{"formula": "MgMn₂Te₄", "sg": "Fd3̄m, cubic", "xc": "r2SCAN+rVV10", "net magnetic moment [μB/atom]": 1.14}
{"formula": "Ag₂GeMgSe₄", "sg": "I4̄, tetragonal", "xc": "HSEsol", "net magnetic moment [μB/atom]": 0.00}
{"formula": "Fe3Ge", "sg": "Fm-3m", "xc": "r²SCAN", "net magnetic moment [μB/atom]": 1.79, "observed": "saturation moment per atom 1.323 μB (saturation magnetisation)"}
{"formula": "Sr2PdGa", "sg": "R3m", "xc": "r2SCAN+rVV10", "net magnetic moment [μB/atom]": 0.00}
{"formula": "BaCl₄Zn", "sg": "Pnna, orthorhombic", "xc": "HSE", "net magnetic moment [μB/atom]": 0.00}
{"formula": "K2CaNpSe4", "sg": "P2/m", "xc": "r2SCAN+rVV10", "net magnetic moment [μB/atom]": 0.38}
{"formula": "Cd₂HgSe₃", "sg": "Cc, monoclinic", "xc": "r²SCAN", "net magnetic moment [μB/atom]": 0.00}
{"formula": "MgRu₂Sc₃", "sg": "P4/mmm, tetragonal", "xc": "r²SCAN", "net magnetic moment [μB/atom]": 0.00}